Simulation summary

| compound | space group | theory | result | observed |
|---|---|---|---|---|
| KBrO3 | R3m | PET-OMat-S (machine-learned potential) | bulk modulus 13 GPa | bulk modulus = 18.8 GPa (powder, high-pressure X-ray diffraction) |
| rhombohedral Ni4AgO5 | No. 166 | r2SCAN meta-GGA | density 7.02 g/cm³; energy above competing phases 26 meV/atom; cohesive energy 4.56 eV/atom | - |